Calculated properties

Sr3(BO3)P in P63/mmc, boron vacancy (V_B), at the defect's most favorable μ limit / r2SCAN with HSE06 band edges (remark: further charges may be stable) / formation energy with Fermi level in mid gap 6.64 eV
ordered Hf0.5Zr0.5O2 in Pc, magnesium–scandium defect pair (Mg_Hf–Sc_Hf), alloy with ordered site occupancy / r2SCAN meta-GGA (remark: the host may rearrange around Mg_Hf–Sc_Hf(0); the host may rearrange around Mg_Hf(+1); a lower state of Mg_Hf(+1) may be missing) / binding energy (positive if they attract) (Mg_Hf(+1) + Sc_Hf(-1) → Mg_Hf–Sc_Hf(0)) 1.01 eV
C10H23NOZn in P-1 / r2SCAN+rVV10 / nearest neighbours (H–C) 1.09 Å / nearest neighbours (C–O) 1.41 Å / nearest neighbours (N–C) 1.47 Å / nearest neighbours (Zn–C) 1.97 Å
Li2LaIrH8 in P-3 / r2SCAN meta-GGA / nearest neighbours (Ir–H) 1.66 Å / nearest neighbours (Li–H) 2.09 Å / nearest neighbours (La–H) 2.55 Å
NaCeSn2Cl8 in P-1 / r2SCAN+U / distance to the next valence band of its spin 0.60 eV / distance to the valence top of the other spin 0.59 eV
ZnTi2Te4 in Cm / r2SCAN meta-GGA (remark: the magnetic order is undecided) / magnetic moment 0.3 μB/atom
FrPb2F5 in I4/mmm / r2SCAN+rVV10 / energy above hull 25 meV/atom / density 7.97 g/cm³ / formation energy with spin-orbit coupling -2.555 eV/atom
Eu3Cu2Se4 in Pnnm / r2SCAN meta-GGA / density 6.63 g/cm³ / energy above competing phases 136 meV/atom / cohesive energy 4.22 eV/atom
ordered ZnSn0.5Si0.5N2 in I-4, at a temperature of 300 K / r2SCAN meta-GGA / frequency below which heat is carried in 100 nm grains (50%) 97 cm-1 / frequency below which heat is carried in 100 nm grains (90%) 160 cm-1
red copper oxide in Cmcm, neutral oxygen vacancy (V_O), O-rich growth conditions / r2SCAN meta-GGA / unrelaxed formation energy 3.70 eV / change of net moment 0.0 μB
Ag5GaAs in P4/mmm / DFT (PBEsol) (remark: doubtful: two programs disagree under PBEsol) / refractive index at 193 nm 0.991 / extinction coefficient at 193 nm 1.667
Cu2AgGa in Pmmn / r2SCAN meta-GGA / states at the Fermi level 0.30 per eV per atom
LaSiBO5 in P31 / r2SCAN meta-GGA / bulk modulus 148 GPa
Pd5CuAg4 in P4/mmm / r2SCAN meta-GGA / shear modulus 44.1 GPa / Young's modulus 120 GPa / Poisson ratio 0.36 / density 11 g/cm³ / hydrostatic bulk modulus 145 GPa / universal anisotropy index 1.5
ZnWO4 in P2/c / r2SCAN meta-GGA / volume 11 Å³/atom [experiment: volume 11.07 Å³/atom (293 K, diffraction)]
AgAuSrSnCl6 in R3 / DFT (PBEsol) / volume 28 Å³/atom
VPtSe2Te2 in Cm, up-up-down spin configuration / rVV10 / density of states within about 0.4 eV of the Fermi level 0.527 states/eV per atom / spin polarisation near the Fermi level 13.04 % / largest spin moment on one atom 0.883 μB / energy relative to the parallel start 26.74 meV per V atom
ordered Cd0.75Zn0.25Te0.25S0.75 in Pmm2 / MACE-MPA-0 (machine-learned potential) / volume 27 Å³/atom
Zr2NS in P63/mmc, on the lattice of Zr2CS / DFT (PBEsol) / resistivity from phonons at 300 K (in the basal plane) 18.84 μΩ cm / resistivity from phonons at 300 K (along c) 43.40 μΩ cm / electron-phonon coupling constant λ 0.554 / electrons' mean free path at 300 K 5.377 nm
CaTe3O8 in C2/c / GW (G0W0@r2SCAN) / calculated band gap 4.3 eV
AuSbS in Pmn21 / PBEsol+SOC / density of states within about 0.2 eV of the Fermi level 0.225 states/eV per atom
aluminium monotelluride in C2/m, at a temperature of 300 K / r2SCAN+rVV10 / frequency below which heat is carried (50%) 40 cm-1 / frequency below which heat is carried (90%) 84 cm-1
Li4(BH4)(NH2)3 in I213 / r2SCAN meta-GGA / electron Frohlich coupling 2.60 / electron polaron binding 171 meV / electron polaron mass 1.1 m_e / hole Frohlich coupling 8.81 / mean longitudinal polar phonon 63 meV
La3Sb2S in Fddd, (010) surface / r2SCAN+rVV10 / work function 3.2 eV
Y3Au2Al7 in R-3m / r2SCAN meta-GGA / volume 19 Å³/atom
ZrTaRu in Cmcm / r2SCAN meta-GGA / interband ε2 (3 eV) 23 / interband ε2 (5 eV) 13
Nb2V3Ni in P63/mmc / r2SCAN meta-GGA / mean Bader charge (Nb) 0.56 e / mean Bader charge (V) 0.09 e / mean Bader charge (Ni) -1.37 e
Ti2ZnGe in I4/mmm / MACE-MPA-0 (machine-learned potential) (remark: without LO-TO splitting) / highest zone-center phonon 256 cm-1
PbCd2Se3 in Imm2 / MACE-MPA-0 (machine-learned potential) / formation energy -0.5 eV/atom
Li4CrSbO6 in C2 / r2SCAN+U shifted to the HSE06 gap / onset of direct absorption at 1 per μm 5.30 eV / calculated onset above band gap 0.36 eV / onset of direct absorption at 10 per μm 5.58 eV / direct absorption at 589 nm 0.00 per μm / efficiency of an ideal solar cell 0.5 μm thick by direct absorption 0.0 %
Cs2HgO2(001) grown on RbAlF4(001) / r2SCAN+rVV10 / work of separation 0.37 J/m² / shortest distance across 2.56 Å / interface dipole 1.06 eV
CsY5S8 in C2/m / r2SCAN+rVV10 shifted to the HSE06 gap / refractive index at long wavelengths 2.26 / electronic permittivity 5.10 / refractive index at 589 nm 2.37 / birefringence at long wavelengths 0.086 / birefringence at 589 nm 0.106 / Abbe number 14